At the r²SCAN+rVV10 level, orthorhombic BaCuPd [No. 47] (spin-paired calculation) shows a heat of formation of -0.28 eV atom⁻¹.

According to r2SCAN, orthorhombic ReSiTa [No. 46] has a heat of formation of -0.55 eV atom⁻¹.

At the HSE06 level, BaBe2MgB2O6F2 [P-3] shows a heat of formation of -3.08 eV atom⁻¹.

According to r²SCAN+D3(BJ)-ATM, tetragonal InLaLi2O4 [No. 121] has a heat of formation of -2.49 eV atom⁻¹.

According to HSE06, SnCd2Te3 [Pmn21] has a heat of formation of -0.42 eV atom⁻¹.

According to r2SCAN, tetragonal NaSbZr [No. 129] has a heat of formation of -0.55 eV atom⁻¹.

According to LDA, trigonal MgS [No. 156] (remark: doubtful: it includes the strain energy of another functional's geometry) has a heat of formation of -1.53 eV atom⁻¹. As measured, MgS (niningerite, Fm-3m) has a formation enthalpy of -348 kJ/mol (298.15 K).

According to LDA, chalcopyrite CdGeP2 [No. 122] has a heat of formation of -0.10 eV atom⁻¹. In experiments on it, the formation enthalpy is -97.2 kJ/mol.

At the r2SCAN level, rhombohedral AlGe3S21Y9 [No. 146] shows a heat of formation of -1.80 eV atom⁻¹.

According to r²SCAN+rVV10, K3TaTe2S2 [Fmm2] has a heat of formation of -1.20 eV atom⁻¹.

At the r²SCANh level, orthorhombic Ca2Ge shows a heat of formation of -0.73 eV atom⁻¹.

According to PBEsol, InAl2Ga2As5 [Imm2] has a heat of formation of -0.33 eV atom⁻¹.

At the HSE06+D3 level, trigonal TeTl2 [No. 164] shows a heat of formation of -0.26 eV atom⁻¹. Measurements on TeTl2 (C2/c) find a formation enthalpy of -92 kJ/mol (298 K).

At the r2SCAN level, monoclinic CLa2N2O4Si [No. 14] shows a heat of formation of -2.61 eV atom⁻¹.

According to r²SCAN+rVV10, monoclinic Au3Ga2Mg4Pt [No. 5] (remark: doubtful: it includes the strain energy of another functional's geometry) has a heat of formation of -0.53 eV atom⁻¹.

At the SevenNet-l3i5 (machine-learned potential) level, hexagonal Ag3Cd [No. 194] shows a heat of formation of -0.05 eV atom⁻¹.

At the r2SCAN level, tetragonal BiGa2Sn2 [No. 127] shows a heat of formation of 0.19 eV atom⁻¹.

According to HSE06, tetragonal F5HgNa2 [No. 123] has a heat of formation of -1.69 eV atom⁻¹.

At the r²SCAN+U+rVV10 level, K6V3Cl14 [P3] shows a heat of formation of -1.87 eV atom⁻¹.

According to r²SCAN+rVV10, HgInIBr4 [C2/m] has a heat of formation of -0.66 eV atom⁻¹.

At the optPBE-vdW level, hexagonal BiClSe [No. 186] shows a heat of formation of -0.77 eV atom⁻¹.

At the r2SCAN level, monoclinic AuLa4Ru [No. 15] shows a heat of formation of -0.46 eV atom⁻¹.

According to r²SCAN+U, InTi2RuO5 [P21/m] has a heat of formation of -2.48 eV atom⁻¹.

According to revTPSS, cubic BiIn4Ni4Sb3 [No. 215] (remark: doubtful: it includes the strain energy of another functional's geometry) has a heat of formation of -0.12 eV atom⁻¹.

At the vdW-DF-cx level, Th3P4-type La3Se4 shows a heat of formation of -2.09 eV atom⁻¹. Experimentally, it has a formation enthalpy of -1340 kJ/mol (298 K).

According to r²SCAN+rVV10, orthorhombic Ca5Ga2Sb6 [No. 55] has a heat of formation of -0.92 eV atom⁻¹.

At the HSE06 level, monoclinic Ni3Pt3Ti4 [No. 12] (SL with (m, n) = (2, 2)) shows a heat of formation of -0.74 eV atom⁻¹.

At the r²SCAN+U level, Li4CuV5O15Cl [P4] shows a heat of formation of -2.18 eV atom⁻¹.

According to HSE06, rhombohedral HgSe2Te3Zn4 [No. 160] has a heat of formation of -0.59 eV atom⁻¹.

According to PBEsol, FeAuF6 [R-3] has a heat of formation of -1.51 eV atom⁻¹.

According to r2SCAN, cubic Ba6PtRhSr2 [No. 225] has a heat of formation of -0.28 eV atom⁻¹.

At the LDA level, monoclinic AgSe4Sr2Y [No. 10] (remark: doubtful: it includes the strain energy of another functional's geometry) shows a heat of formation of -1.57 eV atom⁻¹.